Q: What does r2SCAN, harmonic, at constant volume give for Li₃Sn (Fm-3m)?
A: The harmonic heat capacity at 298 K by r2SCAN is 87.6 J/(mol K).

Task: estimate the PET-MAD corrected by r2SCAN, by thermodynamic integration result for ThSiO₄ (I4₁/amd).
Answer: melting point 1919 K, heat of fusion by a potential corrected by DFT 91.2 kJ/mol and change of volume on melting by a potential corrected by DFT 8.6 %
Experiment gives ThSiO4 (phase not stated) a melting point of 1979 °C.

Q: What does DFT-PBEsol give for sphalerite ZnTe?
A: The mean linear thermal expansion coefficient at 300 K is 8.202 10⁻⁶/K, the mean Grüneisen parameter at 300 K is 0.873, the heat capacity at constant pressure at 300 K is 48.38 J/(mol K) and the entropy at 298.15 K is 81.78 J/(mol K).
When it is measured, the linear thermal expansion coefficient is 8.19 10⁻⁶/K (sphalerite, 300 K), the Grüneisen parameter is 0.07 (zincblende, low-temperature limit, from thermal expansion), the heat capacity is 51 J/(mol K) (sphalerite, 298 K) and the standard entropy is 82.12 J/(mol K) (298 K, from fit to measured heat capacities, calorimetry).

Task: estimate the PBEsol, quasi-harmonic to first order, at constant pressure result for tetragonal PdO.
Answer: heat capacity at constant pressure at 300 K by PBEsol 39.2 J/(mol K)
Experiment gives PdO (P42/mmc) a heat capacity of 31.4 J/(mol K) (298 K).

Task: estimate the PBEsol, quasi-harmonic to first order, at constant pressure result for delta′-LiAl₃.
Answer: heat capacity at constant pressure at 300 K by PBEsol 92.4 J/(mol K)

Task: estimate the PET-OMAD-S (machine-learned potential) result for rock salt ZrC.
Answer: mean linear thermal expansion coefficient at 300 K 4.380 10⁻⁶/K, mean Grüneisen parameter at 300 K 1.215, heat capacity at constant pressure at 300 K 38.22 J/(mol K) and entropy at 298.15 K 34.44 J/(mol K)
In experiments on it, the linear thermal expansion coefficient is 6.7 10⁻⁶/K (fcc), the heat capacity is 37.9 J/(mol K) (298 K) and the standard entropy is 7.96 cal/(mol K) (single crystal, 298.15 K).

Q: What does PET-OMAD, quasi-harmonic to first order, at constant pressure, on a structure that the potential relaxed and DFT didn't give for Pd₅H₄ (I4/m)?
A: The heat capacity at constant pressure at 300 K by a learned potential is 186.3 J/(mol K).

Q: What does PET-MAD, harmonic, on a structure that the potential relaxed and DFT didn't give for Pt2CdZn (P4/mmm)?
A: The ratio of the lowest phonon gap's upper edge to its lower (1 if there is no gap) by a learned potential is 1, the zero-point energy by a learned potential is 23.3 meV per atom and the vibrational entropy at 298 K by a learned potential is 160.8 J/(mol K).

Task: estimate the r2SCAN, harmonic, at constant volume result for KLiO (P6₃/mmc).
Answer: harmonic heat capacity at 298 K by r2SCAN 62.7 J/(mol K)

Q: What does r2SCAN, harmonic, at constant volume give for AgCdI₃ (Cc) (element: Ag)?
A: The harmonic heat capacity at 298 K by r2SCAN is 123.0 J/(mol K).

Q: What does r2SCAN, harmonic give for Mg₂Ti₃B₂O₄ (P-6m2)?
A: The ratio of the lowest phonon gap's upper edge to its lower (1 if there is no gap) by r2SCAN is 1, the zero-point energy by r2SCAN is 82.3 meV per atom and the vibrational entropy at 298 K by r2SCAN is 139 J/(mol K).

Task: estimate the PBEsol, harmonic result for MoO(P2O7) (P1).
Answer: ratio of the lowest phonon gap's upper edge to its lower (1 if there is no gap) by PBEsol 1.06, zero-point energy by PBEsol 92.8 meV per atom and vibrational entropy at 298 K by PBEsol 183 J/(mol K)

Q: What does PBEsol+DMFT at 600 K, paramagnetic give for NaCo₂O₄ (Pmmn) (double counting: following, kelvin: 600)?
A: The paramagnet's gap by DMFT is 0.0 eV, the mass enhancement by DMFT is 1.8, the electronic heat capacity coefficient γ by DMFT, per formula unit is 26.2 mJ/(mol K²), the paramagnet's largest lasting local moment along one axis by DMFT is 0.5 μB and the largest instantaneous local moment along one axis by DMFT is 1.35 μB.
As measured, NaCo2O4 (P63/mmc) has a Sommerfeld coefficient of 49.98 mJ/(mol K²) (approximate value).

Task: estimate the PBEsol, harmonic result for UAsS (P4/nmm).
Answer: ratio of the lowest phonon gap's upper edge to its lower (1 if there is no gap) by PBEsol 1.28, zero-point energy by PBEsol 33.2 meV per atom, vibrational entropy at 298 K by PBEsol 97.2 J/(mol K) and harmonic heat capacity at 298 K by PBEsol 69.6 J/(mol K)
In experiments on it, the standard entropy is 114.5 J/(mol K) (298.15 K, calorimetry) and the heat capacity is 80.9 J/(mol K) (298.15 K).

Q: What does PET-OMAD-S (machine-learned potential) give for RuIr (P-6m2)?
A: The lowest optical phonon at the zone centre (negative if imaginary) is 181.1 cm⁻¹, the mean linear thermal expansion coefficient at 300 K is 6.567 10⁻⁶/K, the thermal expansion coefficient across the c axis at 300 K is 5.473 10⁻⁶/K, the thermal expansion coefficient along the c axis at 300 K is 8.755 10⁻⁶/K, the mean Grüneisen parameter at 300 K is 2.442 and the heat capacity at constant pressure at 300 K is 47.44 J/(mol K).

Task: estimate the r2SCAN+U+rVV10, harmonic result for Co(OH)₃ (R3c).
Answer: ratio of the lowest phonon gap's upper edge to its lower (1 if there is no gap) by r2SCAN+U 1.09, zero-point energy by r2SCAN+U 187.0 meV per atom and vibrational entropy at 298 K by r2SCAN+U 63.7 J/(mol K)

Q: What does DFT-PBEsol give for niggliite (PtSn)?
A: The entropy at 298.15 K is 83.54 J/(mol K).

Task: estimate the PET-OMat, anharmonic (SCPH), at 300 K, on a structure that the potential relaxed and DFT didn't result for BaZnAsH (P4/nmm) (temperature: 300).
Answer: volume at 300 K by SCPH in a learned potential 22.28 Å³ per atom and vibrational entropy at 300 K by SCPH in a learned potential 131.6 J/(mol K)

Task: estimate the a learned potential, harmonic, at constant volume, on a structure that the potential relaxed and DFT didn't result for L12 TaCo3 (Pm-3m).
Answer: harmonic heat capacity at 298 K by a learned potential 91.6 J/(mol K)

Q: What does PBEsol, harmonic give for Li₂ZrF₆ (P-31m)?
A: The ratio of the lowest phonon gap's upper edge to its lower (1 if there is no gap) by PBEsol is 1, the zero-point energy by PBEsol is 53.2 meV per atom and the vibrational entropy at 298 K by PBEsol is 203.4 J/(mol K).

Q: What does PBEsol, harmonic give for CsLa₂CuTeS₃ (Cmcm) (element: Cu)?
A: The ratio of the lowest phonon gap's upper edge to its lower (1 if there is no gap) by PBEsol is 1.04, the zero-point energy by PBEsol is 26.2 meV per atom, the vibrational entropy at 298 K by PBEsol is 317.6 J/(mol K), the mean frequency of Cu's vibrations by PBEsol is 100 cm⁻¹, the mean force constant of Cu by PBEsol is 46 N/m and the root-mean-square displacement of Cu along one axis at 0 K by PBEsol is 0.0565 Å.

Q: What does DFT-PBEsol give for YCo2Si2 (I4/mmm)?
A: The lowest optical phonon at the zone centre (negative if imaginary) is 176.9 cm⁻¹, the mean linear thermal expansion coefficient at 300 K is 8.189 10⁻⁶/K, the mean Grüneisen parameter at 300 K is 1.520, the heat capacity at constant pressure at 300 K is 111.00 J/(mol K) and the entropy at 298.15 K is 118.25 J/(mol K).

Q: What does DFT-PBEsol give for epsilon-Ti2N (P42/mnm)?
A: The lowest optical phonon at the zone centre (negative if imaginary) is 75.65 cm⁻¹, the mean linear thermal expansion coefficient at 300 K is 5.412 10⁻⁶/K, the mean Grüneisen parameter at 300 K is 1.325, the heat capacity at constant pressure at 300 K is 58.53 J/(mol K) and the entropy at 298.15 K is 51.54 J/(mol K).

Q: What does r2SCAN+rVV10, quasi-harmonic to first order, at constant pressure give for ε-FeO(OH) (Pmn21)?
A: The heat capacity at constant pressure at 300 K by r2SCAN is 62.4 J/(mol K).
When FeO(OH) (goethite, Pnma) is measured, the heat capacity is 74.32 J/(mol K).